DFT results

La3MnFe2C6 [Amm2, #38], double counting: fixed, bands: r2scan, kelvin: 600 by r2SCAN+DMFT at 600 K with a fixed double counting, paramagnetic → DMFT gap in the paramagnetic phase 0.0 eV, largest equal-time local moment ⟨m_z²⟩^(1/2) from dynamical mean-field theory (DMFT) 2.51 μB
Im-3m Na(100) on I-43d Cu15Si4(100) by r2SCAN+rVV10 → interfacial work of separation 1.31 J m⁻², shortest nearest-neighbor distance across the interface 2.70 Å, work function difference (Na minus Cu15Si4) -2.03 eV
CaY2S4 [Pnma, #62], Y-on-Ca antisite, in the growth limit that most favours this defect by r2SCAN with HSE06 band edges (remark: further charges may be stable) → defect formation energy E^f for a mid-gap Fermi level -1.23 eV
KBSe3 [Cc, #9] by r2SCAN+rVV10 → hole effective mass mh* at 9° from [100] 0.75 mₑ, effective mass of holes in the b direction 0.98 mₑ, hole eff. mass (9° from ab-plane normal) 2.8 mₑ
Ba5In [C2/m, #12] by DFT (r2SCAN) → maximum ρλ over the transport axes 106 ×10⁻¹⁶ Ω m²
SrAl2Te2Se2 [Cccm] by r2SCAN+rVV10 → energy spacing of the two uppermost valence bands 0.00 eV
Mg3ScO4 [Cmmm, #65] by DFT (r2SCAN) → maximum local magnetic moment 0.18 μB, magnetisation μ0M 0.00 T, absolute value of the spin polarization at EF 0.00 %, energy by which FM order is favored over the best competing order -7 meV per magnetic atom
(11-20) Zr3Pd4 surface [R-3, #148], top layer a half layer of Pd, then Zr by DFT (r2SCAN) → azimuthally averaged tensile surface stress 1.4 N/m
GaS [R-3m, #166] by hybrid DFT (HSE06) → high-frequency relative permittivity 5.68, refr. index 2.38, birefringence 0.305, R (below Eg) 0.167, electronic polarisability 6.29 Å³ per formula unit [observed: GaS (P63/mmc): refractive index = 2.715 (at 633 nm); GaS (beta, hexagonal layered, P63/mmc): electronic permittivity = 6.54 (single crystal, in the basal plane, 300 K, refractive index dispersion from transmission and reflection)]
C12H14N4NiO6 [P-1, #2] by r2SCAN+rVV10 → bulk/shear modulus ratio 1.95, longitudinal acoustic velocity 4.15 km/s, speed of sound (transverse waves) 2.29 km/s, vm 2.55 km/s, characteristic Debye temperature Θ 364 K, lower limit of lattice thermal conductivity 1.1 W m⁻¹ K⁻¹
CsDyZnTe3 [Cmcm, #63] by r2SCAN+rVV10 shifted to the HSE06 gap (remark: 4f levels left out) → calculated energy difference ΔE (absorption onset minus band gap) 0.17 eV, direct absorption onset at α = 10 μm⁻¹ 2.84 eV, direct absorption coefficient at 589 nm 0.013 per μm, ideal solar conversion efficiency of a 0.5 micron thick PV cell without phonon-assisted absorption 15.4 %
ScTaMn4 [F-43m, #216], double counting: fixed, bands: pbesol, kelvin: 600 by PBEsol+DMFT at 600 K with a fixed double counting, paramagnetic → DMFT gap in the paramagnetic phase 0.0 eV, DMFT mass renormalization 1.58, DMFT-calculated electronic heat capacity coefficient per f.u. 39.3 mJ/(mol K²), largest screened local moment along one axis from paramagnetic DMFT 0.58 μB, largest equal-time local moment ⟨m_z²⟩^(1/2) from dynamical mean-field theory (DMFT) 2.06 μB